First ionisation energy
- rhodium: 720 kJ/mol
- cadmium: 868 kJ/mol
- platinum: 864 kJ/mol
- cerium: 534 kJ/mol
- indium: 558 kJ/mol
- boron: 801 kJ/mol
- iodine: 1008 kJ/mol
- rhenium: 756 kJ/mol
- neon: 2081 kJ/mol
- terbium: 566 kJ/mol